formula; symmetry; case; expt.; functional; remark; ΔEf [eV per atom]
Bi1 Cs1 Zn1; P4/nmm, tetragonal; -; -; r2SCAN+rVV10; -; -0.35
ZrPoTe; P63mc; -; -; rev-vdW-DF2; -; -0.75
Au1 La1 O3; R-3c, rhombohedral; -; -; vdW-DF; -; -1.77
Co1 Hf4 Ir4 Ni3 Zr4; P-43m, cubic; -; -; r²SCAN; -; -0.68
Au1 Pd1 V1; Pmmm, orthorhombic; superlattice, 1/1 stacking; -; vdW-DF-cx; doubtful: it includes the strain energy of another functional's geometry; -0.15
Al3 As3 In1 P1; P3m1, trigonal; -; -; LDA; -; -0.40
O6 Pb1 Si2; P-31m, trigonal; -; -; r²SCAN; -; -2.27
anti-cotunnite dimagnesium stannide; -; -; Mg2Sn (Fm-3m): formation enthalpy = -18.3 kcal/mol (298 K); r²SCAN; -; -0.18
Ge1 I4 Na2; I4/mmm, tetragonal; -; -; r²SCAN; -; -0.96
U2Ir3Si5; Ibam; -; -; r²SCAN; -; -0.86
Cr1 Zn3; Cmcm, orthorhombic; -; -; r²SCAN; -; -0.02
AgGaS0.5Se1.5; I-42d; random alloy; -; r²SCAN; -; -0.56
N1 Nb1 V1; P4/nmm, tetragonal; -; -; PBEsol; -; -0.99
Nb3Te2; I4/mmm; -; -; optB86b-vdW; -; -0.34
Ga1 Ge1 Hf4; I422, tetragonal; -; -; r²SCAN; -; -0.61
V4RuRh3; Pmc21; -; -; r²SCAN; -; -0.41
C5 Mo2 Nb1 W2; P3m1, trigonal; -; -; MACE-MPA-0 (machine-learned potential); -; -0.12
Hf1 N8 O4 Zr7; Imm2, orthorhombic; -; -; AM05; doubtful: it includes the strain energy of another functional's geometry; -2.14
Co1 Ir5 Ti6; Cmmm, orthorhombic; -; -; r²SCAN; -; -0.85
C13H19F2NO5; P-1, triclinic; -; -; r2SCAN+rVV10; -; -0.48
SrTeSe2; Pmn21; -; -; r2SCAN+rVV10; -; -1.15
Co1 Pd2 Ti3; P4/mmm, tetragonal; -; -; PBEsol; -; -0.50
Cu1 Mg4 Rh1; P4/mmm, tetragonal; -; -; PBEsol; -; -0.20
CsCl-type HfRu; -; -; formation enthalpy = -184 kJ/mol (by calorimetry); LDA; -; -0.77
Fe5 V1 Zr4; P4/mmm, tetragonal; -; -; r²SCAN; -; -0.01
La1 Li1 Pb1 Se3; P21/m, monoclinic; -; -; r2SCAN+rVV10; -; -1.50
CaRh4B4; P42/n; -; -; r²SCAN; -; -0.58
BaMg2Sn2; P4/nmm; -; -; r²SCAN; -; -0.58
Au6 Ca2 Ge1 Si1; Pmmn, orthorhombic; -; -; r²SCAN; -; -0.47
Ag7 Au3; C2/m, monoclinic; -; -; r²SCAN; -; -0.06
La3 O6 Sn1; R-3, rhombohedral; -; -; r²SCAN; -; -3.13
Ni3ZnSi2; P6/mmm; -; -; r²SCAN; -; -0.41